CuAu-ordered GaAs$_{0.5}$Sb$_{0.5}$ by DFT-PBEsol → bulk modulus 59 GPa
KLiS [F$\bar{4}$3m] by DFT-PBEsol → highest zone-centre vibration of the computed cell 270.3 cm⁻¹
Ca(H$_2$SO$_4$)(SO$_4$)·H$_2$O [P$\bar{1}$] by r²SCAN+rVV10 → net magnetic moment 0.00 μB/atom
AlBAs$_2$ [R3m], biaxially strained by -1.5% in the (0001) plane by DFT-PBEsol → shear modulus (Hill average) 62.15 GPa, Young's modulus (Hill average) 154.2 GPa, elastic constant C11 183.3 GPa, elastic constant C12 49.92 GPa, elastic constant C13 47.80 GPa, elastic constant C33 241.3 GPa
K2Mn2SbP [P4mm] by DFT-r2SCAN → density 3.61 g/cm³, energy above competing phases 31 meV/atom, cohesive energy 2.95 eV/atom
ZrNbAlC [P$\bar{6}$m2] by DFT-r2SCAN → density 5.86 g/cm³, energy above competing phases 52 meV/atom, cohesive energy 6.50 eV/atom, states at Fermi level 0.37 per eV per atom
Cs2Nb3Tc3S6 [Pm] by PBEsol, fully quasi-harmonic → mean linear thermal expansion at 300 K in the full quasi-harmonic approximation by PBEsol 28.5 10⁻⁶/K
CoNiSi$_4$ [P4/mmm], substitutional Ga impurity at the Co site, substituted fraction x = 1/4 by DFT-PBE → lattice constant a 3.872 Å, lattice constant c 5.470 Å, mean distance from the doped site to its 8 nearest neighbours 2.516 Å, change in volume per atom 5.200 %
Ge7Sb2Se10 [R-3m] by rev-vdW-DF2 → formation energy -0.24 eV/atom
Cs$_2$NiSb$_2$ [Pmma] by DFT-HSE06 → theoretical band gap 1.31 eV
CeHfO4 [P21] by DFT-HSE06 → theoretical band gap 3.51 eV
beta-Zr [Im$\bar{3}$m] by SevenNet-0 (machine-learned potential) → volume 23.1 Å³/atom; vs lab value: volume = 23.72 Å³/atom (diffraction)
C15 CaIr$_2$ [Fd$\bar{3}$m] by DFT-r2SCAN → density of states within about 0.2 eV of the Fermi level 0.890 states/eV per atom
Fe3VO6 [P1] by r²SCAN+U → density 4.73 g/cm³, energy above competing phases 74 meV/atom
GaAl2P2As [I-4m2] by PET-MAD-S 1.6 (machine-learned potential) → lowest optical phonon at the zone centre (negative if imaginary) 98.28 cm⁻¹, mean lattice thermal conductivity at 300 K 45.41 W/(m K), lattice thermal conductivity across the c axis at 300 K 51.40 W/(m K), mean lattice thermal conductivity at 300 K with a single isotope of each element 46.56 W/(m K)
PtIrO$_4$ [I4$_1$md] by DFT-r2SCAN → density 11.60 g/cm³, cohesive energy 4.79 eV/atom, states at Fermi level 0.339 per eV per atom
NaInCr$_2$O$_8$·2H$_2$O [C2/m] by DFT-r2SCAN → bulk modulus 45 GPa
YbBiO$_4$ [I4$_1$/a] by DFT-HSE06 → theoretical least direct gap 2.51 eV, density 9.68 g/cm³
Co$_3$Pd [P$\bar{6}$m2] by EAM (force field) → lowest optical phonon at the zone centre (negative if imaginary) 77.46 cm⁻¹
ZnGeN2 [R-3m], -2.4% biaxial strain in the (0001) plane by HSE06@PBE → theoretical band gap 2.19 eV; vs lab value: ZnGeN2 (Pna21): band gap = 3.4 eV (vapor-liquid-solid grown, photoluminescence)
AlH3 [R-3c] by DFT-r2SCAN → volume 8.3 Å³/atom; vs lab value: AlH3 (Pnnm): volume = 9.52 Å³/atom (293 K, diffraction)
InAl$_2$N$_3$ [I$\bar{4}$m2], (001)-plane biaxial strain: -4.5%, cell clamped out of plane by DFT-PBEsol → mean distance to the nearest neighbour 1.887 Å, shortest distance from N to its first shell of neighbours 1.847 Å, longest distance from N to its first shell of neighbours 2.075 Å
CaTh$_3$Ni$_4$ [Pmmn], NM calculation by r²SCAN+rVV10 → density 9.45 g/cm³, cohesive energy 5.45 eV/atom, states at Fermi level 0.671 per eV per atom
Cs3As7 [P21/m] by DFT-PBEsol → formation energy -0.33 eV/atom
PbGe2S3 [P21/c] by r²SCAN+rVV10 → formation energy -0.42 eV/atom
La$_2$Th [P6$_3$mc] by PBEsol with the coupling to phonons → Sommerfeld coefficient γ 24.72 mJ/(mol K²)
La4PoO4Se [P4/mmm], temperature: 300 by Boltzmann equation in PET-MAD (on a structure that the potential relaxed and DFT didn't) → free path beyond which half of the heat is carried at 300 K by the Boltzmann equation in a learned potential 24.9 nm
Mg2PoTe [P3m1], (20-21) surface by r²SCAN+rVV10 (remark: perhaps lowered by a distortion) → surface energy 0.51 J/m2
ScYAl$_2$N$_4$ [P4mm] by DFT-PBE (remark: doubtful) → mean electron effective mass 0.24 m_e
TmCuGaO$_4$ [R3m] by DFT-r2SCAN → density 7.32 g/cm³, energy above competing phases 93 meV/atom, states at Fermi level 0.05 per eV per atom
BaUSb3 [I4/mmm] by DFT-PBE → largest atomic moment 2.06 μB, magnetisation 0.00 T, size of the spin polarisation at Fermi level 0.0 %, lead of parallel spins over the best other order -36 meV per magnetic atom
CaGeO$_3$ perovskite [Pnma] by DFT-r2SCAN → density 5.15 g/cm³, energy above competing phases 65 meV/atom, cohesive energy 5.37 eV/atom; vs lab value: density = 5.17 g/cm³ (perovskite)